DFT results

| Formula | Symmetry | measured | Theory | Remark | Result |
|---|---|---|---|---|---|
| Cu2CdSiSe2S2 | #5 | - | HSE06 | - | calculated least direct gap 1.87 eV |
| WSe2 | R3m | WSe2 (P63/mmc): smallest direct gap = 1.69 eV (as the energy of the A exciton, extrapolated to 0 K, by reflectance contrast spectroscopy, on a flake 20 nm thick), band gap = 1.2 eV (n-type); WSe2 (hexagonal, P63/mmc): density = 9 g/cm³ | HSE06+D3 | - | calculated least direct gap 2.26 eV; calculated band gap with spin-orbit coupling 1.09 eV; density 9.97 g/cm³; energy above competing phases -634 meV/atom |
| C17H18O2 | #4 | - | HSE06 | - | calculated least direct gap 4.45 eV; calculated band gap with spin-orbit coupling 4.42 eV |
| Cs2Eu(CO3)2 | #166 | - | HSE06 | - | calculated least direct gap 3.00 eV |
| P-gold monobromide | - | AuBr (phase not stated): density = 7.9 g/cm³ | HSEsol | - | calculated least direct gap 2.70 eV; density 7.89 g/cm³ |
| hafnium zirconate | #65 | - | HSE06 | - | calculated least direct gap 5.30 eV; calculated band gap with spin-orbit coupling 5.30 eV; calculated least direct gap with spin-orbit coupling 5.30 eV |
| Na3Ni2FeO6 | #12 | - | HSE06 | - | calculated least direct gap 2.22 eV |
| Hg2IrF8 | #12 | - | r2SCAN | - | calculated least direct gap 0.44 eV |
| Ba2RhTeO6 | R-3m | - | HSE06 | - | calculated least direct gap 1.77 eV; calculated band gap with spin-orbit coupling 1.47 eV; calculated least direct gap with spin-orbit coupling 1.71 eV |
| CaYbH2Cl2 | #99 | - | HSE06 | - | calculated least direct gap 2.65 eV; calculated band gap with spin-orbit coupling 2.01 eV; calculated least direct gap with spin-orbit coupling 2.04 eV |
| Cs2RbRuO4 | #5 | - | HSE06 | - | calculated least direct gap 2.24 eV |
| CsEu2F7 | #227 | - | HSE06 | - | calculated least direct gap 5.15 eV |
| YMnZr5Mo11O48 | Cm | - | HSE06 | - | calculated least direct gap 2.57 eV; calculated band gap with spin-orbit coupling 2.55 eV |
| Cs3Dy2YS6 | #12 | - | r²SCAN+rVV10 | 4f levels left out | calculated least direct gap 2.74 eV |
| InS | I4/mcm | InS (orthorhombic, Pnnm): smallest direct gap = 2.58 eV (single crystal, 10 K, optical absorption) | HSE06 | - | calculated least direct gap 0.69 eV |
| Ba2InVO6 | #99 | - | HSE06 | - | calculated least direct gap 3.36 eV; calculated band gap with spin-orbit coupling 3.32 eV |
| Ru2WO6 | P21/c | - | r²SCAN+U | - | calculated least direct gap 1.10 eV |
| PbCrSbO6 | #163 | - | HSE06 | - | calculated least direct gap 1.36 eV; calculated band gap with spin-orbit coupling 1.24 eV |
| BaCe3S6 | #11 | - | HSE06 | - | calculated least direct gap 0.78 eV |
| Li2SnS3 | #15 | band gap = 2.38 eV (monoclinic) | r2SCAN | - | calculated least direct gap 1.84 eV; calculated band gap with spin-orbit coupling 1.81 eV |
| magnesium chromate(VI) | #12 | - | HSE06 | - | calculated least direct gap 3.78 eV; calculated band gap with spin-orbit coupling 3.78 eV |
| RbCdRhCl6 | P312 | - | HSE06 | - | calculated least direct gap 3.68 eV; calculated band gap with spin-orbit coupling 3.62 eV |
| SrGa4O7 | #15 | - | GW (G0W0 from r²SCAN) | - | calculated least direct gap 5.23 eV; quasiparticle weight at valence top 0.77; quasiparticle weight at conduction bottom 0.85; calculated band gap with spin-orbit coupling 5.21 eV; calculated least direct gap with spin-orbit coupling 5.23 eV |
| Cs2Ac2NpSe6 | #12 | - | r²SCAN+rVV10 | - | calculated least direct gap 1.41 eV; calculated band gap with spin-orbit coupling 1.23 eV |
| orthorhombic calcium metagermanate perovskite | - | density = 5.17 g/cm³ (perovskite) | HSE06 | - | calculated least direct gap 3.98 eV; density 5.17 g/cm³; energy above competing phases 95 meV/atom |
| AgW2SbO8 | #12 | - | HSE06 | - | calculated least direct gap 3.40 eV |
| RbY2AgS4 | #63 | - | HSE06 | - | calculated least direct gap 2.38 eV; calculated band gap with spin-orbit coupling 2.26 eV |
| LiAl5O2N4 | #26 | - | HSE06 | - | calculated least direct gap 5.48 eV |
| Ca2MgBe2P2S2 | #164 | - | HSE06+D3 | - | calculated least direct gap 2.81 eV; density 2.69 g/cm³; energy above competing phases 56 meV/atom |
| (NH4)2SO3·H2O | #14 | - | HSE06 | - | calculated least direct gap 6.34 eV; calculated band gap with spin-orbit coupling 6.27 eV |
| Na3ScSb2S6 | #12 | - | HSE06 | - | calculated least direct gap 2.22 eV; calculated band gap with spin-orbit coupling 1.96 eV; calculated least direct gap with spin-orbit coupling 2.15 eV |
| ilmenite-type cadmium titanium oxide | - | CdTiO3 (R-3): band gap = 4.0 eV (film, 151.04 nm, UV-Vis transmission) | GW (G0W0 from r²SCAN) | - | calculated least direct gap 4.96 eV; quasiparticle weight at valence top 0.75; quasiparticle weight at conduction bottom 0.76; calculated band gap with spin-orbit coupling 4.85 eV; calculated least direct gap with spin-orbit coupling 4.96 eV |